DFT results

formula & symmetry & case & theory & remark & result & measured \\
\hline
MoSe0.743S1.257 & R3m & random solid solution & HSE06 & - & calculated Eg^SOC 1.44 eV; calculated Eg^dir 2.04 eV; calculated bowing constant of the band gap -0.02 eV & - \\
Ba5SeS4 & Immm & p-type transport & r²SCAN with spin–orbit coupling & - & peak thermoelectric power factor per relaxation time at 300 K 17 ×10¹⁰ W/(m K² s); peak thermoelectric power factor per relaxation time at 600 K 33 ×10¹⁰ W/(m K² s); peak thermoelectric power factor per relaxation time at 900 K 49 ×10¹⁰ W/(m K² s) & - \\
LaAg3Al & I4mm & - & r²SCAN & - & principal EFG component Vzz at the La site 3.53 ×10²¹ V/m²; ηQ(La) 0.00; La NQCC (absolute value) 17.6 MHz; highest ν_NQR(La) 3.77 MHz; principal EFG component Vzz at the Al site -0.26 ×10²¹ V/m²; ηQ(Al) 0.00 & - \\
Hg2TeSe & R3m & - & r²SCAN+rVV10 & - & K0 47 GPa & - \\
SrGe2As2 & R-3m & sheet, 2 layers & LDA & - & cleavage energy Ecl 0.9 J/m^2 & - \\
HfO2 & - & diffusion of interstitial Ca, polar orthorhombic, charge state +2 & RPA+ on r²SCAN's orbitals & r2SCAN's barrier changed by +0.47 eV from the smaller supercell to the larger, so it may not be converged in the cell's size; this method missed its lab check & Em along [0 0 1] 2.24 eV & - \\
Ni(VO)2(PO4)2 & P2_1/c & - & r²SCAN+U & - & stiffness matrix element C46 -3.5 GPa & - \\
LaVO4 & I4_1/a & at a temperature of 300 K & r²SCAN & - & third-order anharmonic force in classically sampled thermal configurations as a percent of the harmonic force 15; percentage share of four-phonon interactions in the scattering of heat-conducting phonons 4; coherences' conductivity κC as a percentage of total lattice thermal conductivity 7 & - \\
BiFeO3 & P4mm & - & r²SCAN & - & critical temperature for antiferromagnetic order 409 K; magnetic transition temperature (MFA) 674 K; Curie–Weiss θ -780 K; bandwidth of spin-wave excitations 74 meV; spin-wave velocity along the fastest direction 30 km s⁻¹; slowest magnon speed 13 km s⁻¹ & BiFeO3 (R3c): Néel temperature 670 K; BiFeO3 (R3c): highest magnon energy 72.5 meV (at 5 K, by inelastic neutron scattering, on co-aligned single crystals) \\
Al2TeSe4 & I4/m & - & HSE06 & - & calculated Eg^dir 2.58 eV; calculated Eg^SOC 2.09 eV; calculated minimum direct band gap with spin-orbit coupling 2.46 eV & - \\
K2NiF4-type Ca2GeO4 & I4/mmm & - & PBE0 & - & calculated bandgap 5.8 eV & - \\
La1.5Gd0.5O3 & P-3m1 & random alloy & r²SCAN & - & average La–O bond length 2.52 angstrom; average Gd–O bond length 2.45 angstrom & - \\
Pd on an AlAs(110) substrate & - & - & r²SCAN & - & specific interfacial energy -1.80 J/m^2 & - \\
LaRhGa5 & P4/mmm & - & r²SCAN & - & principal EFG component Vzz at the La site -1.33 ×10²¹ V/m²; ηQ(La) 0.00; La NQCC (absolute value) 6.65 MHz; highest ν_NQR(La) 1.42 MHz; principal EFG component Vzz at the Rh site -1.08 ×10²¹ V/m²; ηQ(Rh) 0.00 & - \\
amorphous As–Te–Se–S (20 at.% As, 60 at.% Te, 7 at.% Se and 13 at.% S) & - & - & r²SCAN+rVV10 & a learned potential made the glass & density ρ 5.113 g/cc; Young's modulus 18.022 GPa; average coordination number 2.340; mean bond length 2.635 angstrom; energy of formation 0.076 eV atom⁻¹ & - \\
LaScZn2In2 & P3m1 & - & r²SCAN & metallic, and in good metals electrons carry most of the heat & ratio of bulk modulus to shear modulus 1.40; longitudinal acoustic velocity 4.51 km s⁻¹; shear wave velocity 2.73 km s⁻¹; average elastic wave velocity vm 3.01 km s⁻¹; TD 316 K; theoretical minimum κL 0.69 W m-1 K-1 & - \\
HfZr2IrAu2Al3 & Amm2 & - & r²SCAN & - & average interband ε₂ between 800 and 2500 nm 31 & - \\
Ti3TaO8(0 0 1) surface & P2 & 2 O termination above Ti and Ta and, on the other side, 2 O termination above Ti, Ti, 2 O, 2 O and Ta & r²SCAN & - & averaged surface energy E_surf 1.43 J/m^2; azimuthally averaged mean surface stress (tensile > 0) 0.7 N/m & - \\
CoRu5Al6 & Immm & - & r²SCAN & metallic, and in good metals electrons carry most of the heat & ratio of bulk modulus to shear modulus 1.81; longitudinal acoustic velocity 6.75 km s⁻¹; shear wave velocity 3.81 km s⁻¹; average elastic wave velocity vm 4.23 km s⁻¹; TD 536 K; theoretical minimum κL 1.4 W m-1 K-1 & - \\
lisitsynite (KSi2BO6) & - & - & DD-r²SCANH & - & minimum direct energy gap less the fundamental gap with the dielectric-dependent hybrid DD-r²SCANH 0.05 eV & - \\
Zr2TiN2 & C2/m & neutral Ti_{Zr} (4-fold site), 30-atom simulation cell, with respect to the elemental phases & MACE-MPA-0 (machine-learned potential) & - & formation enthalpy 0.1 eV & - \\
zircon-type GdVO4 & - & - & MACE-MPA-0+D3(BJ) (machine-learned potential) & - & atomic volume 14 Å³ per atom & volume 13.86 Å³/atom (293 K, diffraction) \\
Ag2CdSiTe3S & Cm & at 300 K & r²SCAN+rVV10 & - & cutoff frequency for 50% of the phonon heat transport in 100 nm grains 25 1/cm; cutoff frequency for 90% of the phonon heat transport in 100 nm grains 83 1/cm & - \\
CdCoF6 & R-3 & - & r²SCAN+U & - & energy above the ground-state hull 0.0 meV/atom; density ρ 4.74 g/cc & - \\